With r²SCAN+rVV10, we obtain for a Pt2Si (100)/Sm2O2S (01-11) junction a minimum interfacial distance of 1.75 Å and an interfacial dipole of 1.94 eV.
With DFT-r2SCAN, we obtain for the interface between Zr2Cu and AlGaN2 (10-10) an areal energy density of the interface of -1.78 J/m².
With DFT-r2SCAN, we obtain for AlN (I-43d) a shear modulus G of 121 GPa and a Young's modulus of elasticity of 305 GPa. In the lab, AlN (P63mc) shows a shear modulus of 137 GPa (ceramic, 298 K, hot-pressed) and a Young's modulus of 320 GPa (295 K, ultrasonic pulse-echo overlap).
With r²SCAN+rVV10 with HSE06 band edges, we obtain for an InSiTe3 (0001)/CaSO4 (100) junction a valence band offset of InSiTe3 with respect to CaSO4 of 3.45 eV and a conduction band offset of InSiTe3 with respect to CaSO4 of -3.90 eV.
With DFT-r2SCAN, we obtain for CoIrMgSn (#216) a formation energy from the elements of -0.22 eV/atom.
With DFT-HSE06, we obtain for Ag2ZnF4 (I4/mmm) an effective mass of electrons of 0.45 m0.
Calculations on CaNi3P2 (#12) with DFT-r2SCAN yield a formation energy from the elements of -0.80 eV/atom.
With r²SCAN with spin–orbit coupling, we obtain for RbZrVF7 (Cmcm) a MAE/V of 0.019 MJ/m³.